Calculated properties

Q: What does r²SCAN+U give for vanadium dioxide (space group P-1) (T = 600 K)?
A: The κL along a in a single 100 nm grain is 2.1 W/(m K), the κL along b in a single 100 nm grain is 2.8 W/(m K) and the intragrain lattice thermal conductivity along c for a grain size of 100 nm is 2.5 W/(m K).

Task: estimate the DFT-r2SCAN result for ZrRu2 (space group P6_3/mmc).
Answer: electric field gradient Vzz at Zr 0.03 ×10²¹ V/m²

Task: estimate the DFT-r2SCAN result for La2Zn6In (space group P-3m1).
Answer: volume-normalized absorption cross section of a small nanosphere in water (400–700 nm) 16 μm²/μm³ and volume-normalized absorption cross section of a small nanosphere in water (700–1350 nm) 4.3 μm²/μm³

Task: estimate the DFT-r2SCAN result for ZnGaPS (space group R3m).
Answer: NLO coefficient d_powder 19.2 pm/V, maximum second-order NLO coefficient d for co-polarized fundamental and SH waves 28.2 pm/V and nonlinear optical Miller delta δM 0.079 pm/V

Task: estimate the MS2 result for CoGaAl (space group P4_2/mmc).
Answer: computed band-gap energy 0.00 eV

Measurements on Cd3(SeO3)2(SeO4) (P21) find a volume of 14.24 Å³/atom (293 K, diffraction).
Q: What does DFT-r2SCAN give for Cd3(SeO3)2(SeO4) (space group P2_1)?
A: The cell volume per atom is 14.4 Å³ per atom.

Task: estimate the r²SCAN+U result for La4Co3FeO12 (space group P-1).
Answer: Curie point Tc 294 K, mean-field transition temperature TMF 380 K, ΘCW 332 K, spin-wave bandwidth 80 meV, quadratic spin-wave dispersion coefficient 241 meV Å² and exchange stiffness A 3.8 pJ/m

Q: What does DFT-r2SCAN give for GdZnAl (space group P63/mmc)?
A: The formation enthalpy is -0.48 eV/atom.